Computed values

Formula & Space group & System & Method & Atomic volume [Å^3/atom] & experiment \\
\hline
Mg2Cd2HgTe5 & R3m & - & PET-OMAD-S (machine-learned potential) & 34 & - \\
In7Te10 & R32, No. 155 & under 3 GPa & DFT (PBEsol) & 32 & In7Te10 (R32) at ambient pressure: volume 35.52 Å³/atom (diffraction) \\
ordered LiMg6In0.5Ga0.5S8 & P4/mmm, No. 123 & - & r2SCAN meta-GGA & 18 & - \\
TaZn2 & Fd-3m, No. 227 & - & HSE06 hybrid DFT & 15 & - \\
Sc4ZrNi2Bi & I4/mcm, No. 140 & - & r2SCAN meta-GGA & 21 & - \\
Li8RhO6 & R-3, No. 148 & - & r2SCAN meta-GGA & 8 & - \\
Mg2Hg5S7 & R3m, No. 160 & - & PET-OMAD-S (machine-learned potential) & 24 & - \\
Cs6VAs4 & P63mc & - & r²SCAN+rVV10 & 41 & - \\
CsFe(CN)3 & Fm-3m, No. 225 & - & r2SCAN meta-GGA & 16 & - \\
LiCeMg2Ge2 & P-3m1, No. 164 & - & r2SCAN meta-GGA & 21 & - \\
Mn8Sn & I4/mmm, No. 139 & uniaxially strained by +2% along [001] & PET-OMat-S (machine-learned potential) & 12 & - \\
MgPdPt & P6_3/mmc, No. 194 & - & r2SCAN meta-GGA & 15 & - \\
IrCu2Al3 & P-3m1, No. 164 & - & r²SCAN+SOC & 13 & - \\
CaPbS2 & Cmmm & - & r²SCAN+rVV10 & 25 & - \\
In3Mo4Se8 & R-3m, No. 166 & - & r2SCAN meta-GGA & 23 & - \\
Ni8Cu3In4Sn4 & Amm2, No. 38 & - & r2SCAN meta-GGA & 16 & - \\